DFT results

PET-MAD-S 1.6 (machine-learned potential) gives Y2Ru3Cu (#166) (under biaxial strain of +1.2% in the (0001) plane) a volume of 18 Å³ per atom. SOGGA gives TaNb2Ag6 (#166) a volume of 16 Å³ per atom. MACE-MPA-0 (machine-learned potential) gives Rb2Sb2TeSe3 (P1) a volume of 40 Å³ per atom. PBEsol gives MgCd2F6 (#162) a volume of 13 Å³ per atom. r²SCAN+rVV10 gives TlMgNpBr6 (#163) a volume of 35 Å³ per atom. r²SCAN+rVV10 predicts that NH4RbAg2Cd2I8 (#16) has a volume of 30 Å³ per atom. r2SCAN predicts that Cs3TaSe4 (#121) (pressure: 1.5 GPa) has a volume of 47 Å³ per atom. r2SCAN predicts that Y5Ru2O12 (C2/m) has a volume of 13 Å³ per atom. HSE06 gives La2MnZnN (#123) a volume of 22 Å³ per atom. r²SCAN+rVV10 gives C4H10HgS2 (C2/c) a volume of 10 Å³ per atom. Measurements on it find a volume of 11.49 Å³/atom (294 K, diffraction). HSE06+D3 predicts that TiSeS4 (#10) (under biaxial strain of -1.2% in the (100) plane) has a volume of 20 Å³ per atom. r2SCAN predicts that BaSr3SbBr5 (Imm2) (-1.6% biaxial strain in the (010) plane) has a volume of 37 Å³ per atom.